First-principles data

Formula; Space group; Case; Functional; Remark; Result; measured
GdScGe; I4/mmm; -; DFT (r2SCAN); -; magnetic moment 2.7 μB/atom; saturation moment per atom 2.467 μB (magnetization at 70 kOe)
Th(111)/WS2(0001) interface; -; -; r²SCAN+rVV10 with HSE06 band edges; this method failed a lab check: a barrier's change between two metals on one substrate; "electron barrier 0.55 eV; hole barrier 0.96 eV"; -
Bi3InTa4O16; P1; n-type carriers; HSE06 + SOC; -; "Seebeck coefficient at 900 K (doping 1e+18 per cm³) -733 μV/K; Seebeck coefficient at 900 K (doping 1e+19 per cm³) -535 μV/K; Seebeck coefficient at 900 K (doping 1e+20 per cm³) -336 μV/K; Seebeck coefficient at 900 K (doping 1e+21 per cm³) -139 μV/K"; -
C2H4Sb4; P21/c; -; vdW-DF-cx; -; formation energy 0.7 eV/atom; -
LaYAl4; F-43m; -; DFT (r2SCAN); -; "electrons per atom (filled shells, La 5d) 2.5; band centre from the Fermi level (filled shells, La 5d) -2.06 eV; electrons per atom (filled shells, La 4f) 0.1; band centre from the Fermi level (filled shells, La 4f) -1.42 eV; electrons per atom (filled shells, Y 4d) 2.1; band centre from the Fermi level (filled shells, Y 4d) -1.85 eV"; -
RbGe3TaO9; P-6c2; -; DFT (r2SCAN); -; formation energy -2.2 eV/atom; -
BiNiRhO6; P42nm; -; r²SCAN+U; -; "shear modulus 73.4 GPa; Young's modulus 193 GPa; Poisson ratio 0.32; density 7.51 g/cm³; hydrostatic bulk modulus 170 GPa; universal anisotropy index 2.5"; -
Ag2HgGeTe4; I-4; -1.5% biaxial strain in the (001) plane; SG4; -; volume 31 Å³/atom; -
Si2N2O; Cc; -; r²SCAN+D3(BJ)-ATM; -; static dielectric constant 6; Si2N2O (Cmc21): static permittivity 6.1 (ceramic, sintered with lithium oxide additive)
melt-quenched amorphous Zr–O (33.3 at.% Zr and 66.7 at.% O); -; substitutional N on the O site (NO), average over sites; hybrid DFT (HSE06); "this method missed its lab check; a learned potential made the glass"; "vertical level above valence band (charge 0 to +1) 0.24 eV; vertical level below conduction band (charge 0 to +1) 5.01 eV; vertical level above valence band (charge 0 to -1) 3.22 eV; vertical level below conduction band (charge 0 to -1) 1.99 eV; vertical level above valence band (charge -1 to 0) 0.81 eV; vertical level below conduction band (charge -1 to 0) 4.40 eV"; -
aragonite CaCO3; Pnma; Li on Ca's site, in the growth that favours it most; r²SCAN with HSE06 band edges; further charges may be stable; formation energy with Fermi level in mid gap 0.09 eV; -
Sr3In2P4; Pnnm; P vacancy, site 4g at 0.24 0.57 0, in the growth that favours it most; r²SCAN+rVV10 with HSE06 band edges; -; "formation energy with Fermi level at valence band top (charge +3) 1.42 eV; formation energy with Fermi level at valence band top (charge +2) 0.88 eV; formation energy with Fermi level at valence band top (charge +1) 0.45 eV; formation energy with Fermi level at valence band top (charge -1) 2.46 eV"; -
C38-type MnAlGe; -; -; DFT (r2SCAN); -; "density of states within about 0.2 eV of the Fermi level 0.342 states/eV per atom; spin polarisation near the Fermi level 36.32 %; largest spin moment on one atom 2.281 μB"; ordered moment 1.4 μB (powder, for Mn, neutron diffraction)
SrZnF4(001) covered by NdPt2(100); -; -; r²SCAN+rVV10; this method failed a lab check: work of separation; work of separation 1.78 J/m²; -
Ta2WMo; Fm-3m; -; DFT (r2SCAN); doubtful: two programs disagree under PBEsol; resistivity at 300 K 6 μΩ cm; -
ScTiGe4; Amm2; -; r²SCAN with the coupling to phonons; -; Sommerfeld coefficient γ in r2SCAN, with any correction for spin-orbit coupling 5.82 mJ/(mol K²); -
Ti5MoAl2; I4/mmm; -; DFT (r2SCAN); -; "electrons per atom (filled shells, Ti 3d) 2.9; band centre from the Fermi level (filled shells, Ti 3d) -1.35 eV; electrons per atom (filled shells, Mo 4d) 5.5; band centre from the Fermi level (filled shells, Mo 4d) -1.67 eV; electrons per atom (filled shells, Al 3p) 2.5; band centre from the Fermi level (filled shells, Al 3p) -2.50 eV"; -
Ir7Si; Fm-3m; -; DFT (r2SCAN); -; "elastic constant (C11) 569 GPa; elastic constant (C12) 245 GPa; elastic constant (C44) 245 GPa"; -
SrAg2Si2; I4/mmm; -; DFT (r2SCAN); -; bulk modulus 78 GPa; -
UN2(111) covered by TiSi(001); -; -; r²SCAN+rVV10; -; "shortest distance across 1.78 Å; interface dipole -0.81 eV"; -
Tl3Ga3SeS2Te3; P1; -; MACE-MPA-0+D3(BJ) (machine-learned potential); -; lowest optical phonon at the zone centre (negative if imaginary) 36.85 cm⁻¹; -
C4H32N2O20P4Zn; P-1; -; r²SCAN+rVV10; -; "field gradient Vzz (N) 3.15 ×10²¹ V/m²; field gradient's asymmetry (N) 0.27; quadrupole coupling size (N) 1.56 MHz; highest NQR line (N) 1.27 MHz; field gradient Vzz (Zn) 2.91 ×10²¹ V/m²; field gradient's asymmetry (Zn) 0.37"; -
HfFe3B2; P6/mmm; -; r²SCAN + SOC; -; "orbital moments (spins along c, Fe) 0.050 μB; orbital moments (spins along c, B) 0.001 μB; orbital moments (spins along a, Fe) 0.052 μB"; -
MgZr3N; Pm-3m; -; DFT (r2SCAN); -; "density 5.62 g/cm³; energy above competing phases 34 meV/atom; cohesive energy 5.52 eV/atom; states at Fermi level 0.46 per eV per atom"; -
Ba2YGaS5; P-1; -; r²SCAN+rVV10; -; electron effective mass 0.59 m_e; -
Rb5InS4; P21/m; -; r²SCAN+rVV10; -; "energy above hull 18 meV/atom; cohesive energy 3.15 eV/atom; density 3.34 g/cm³"; -
C4H16In2N2S7Sb2; C2/c; -; r²SCAN+rVV10; -; "electrons per atom (filled shells, C 2p) 3.1; band centre from the valence band top (filled shells, C 2p) -5.72 eV; electrons per atom (filled shells, S 3p) 4.7; band centre from the valence band top (filled shells, S 3p) -1.68 eV"; -
In2AlN3; P3m1; external pressure of 5 GPa; PET-OMAD-S (machine-learned potential); -; volume 13 Å³/atom; -
defect chalcopyrite CdAl2Te4; -; -; PBEsol+D3; -; hole mass (harmonic mean over directions) 0.323 m_e; -
Hf2NbMn8Al; P3m1; -; DFT (r2SCAN); -; "mean Bader charge (Hf) 1.25 e; mean Bader charge (Nb) 0.52 e; mean Bader charge (Mn) -0.43 e; mean Bader charge (Al) 0.41 e"; -
Sc2ZrSiP2S12; P-1; -; hybrid DFT (HSE06); -; calculated band gap 2.3 eV; -
WMn2Pt9; P4/mmm; -; DFT (r2SCAN); -; bulk modulus 244 GPa; -